Calculated properties

| compound | space group | system | functional | remark | highest-frequency Γ mode without LO–TO splitting [cm^-1] | experiment |
|---|---|---|---|---|---|---|
| Ag3GeS4 | No. 121 | - | GGA-PBEsol | without LO-TO splitting | 351 | - |
| Cd2Hg3SSe4 | No. 160 | - | Stillinger-Weber (force field) | without LO-TO splitting | 352 | - |
| epsilon-NiIn | - | - | GGA-PBEsol | without LO-TO splitting | 248 | - |
| Gd5Ru2O12 | No. 12 | - | r²SCAN | without LO-TO splitting | 714 | - |
| CuC2N3 (copper(I) dicyanamide) | No. 63 | - | MACE-MPA-0+D3(BJ) (machine-learned potential) | doubtful: it relaxed to a cell whose proportions differ from the given one's by over 8%; without LO-TO splitting | 2365 | highest zone-centre phonon = 2294 cm⁻¹ (powder, Raman and infrared spectroscopy) |
| Ca4La4IrRu | I4/mmm | -1% biaxial strain in the (001) plane | r²SCAN | without LO-TO splitting | 208 | - |
| MnAuO3 | P21/m | - | r²SCAN+U | without LO-TO splitting | 745 | - |
| Lu2O2(O2) | No. 12 | - | r²SCAN | without LO-TO splitting | 914 | - |
| In2Ga5N7 | R3m | - | MACE-MPA-0 (machine-learned potential) | without LO-TO splitting | 691 | - |
| Li3H3I2ClBr3 | No. 8 | +0.5% (001) biaxial strain | r²SCAN | without LO-TO splitting | 2749 | - |
| SnZrSSe3 | No. 156 | - | rVV10 | without LO-TO splitting | 297 | - |
| MgAl3GeN5 | No. 31 | - | r²SCAN | without LO-TO splitting | 885 | - |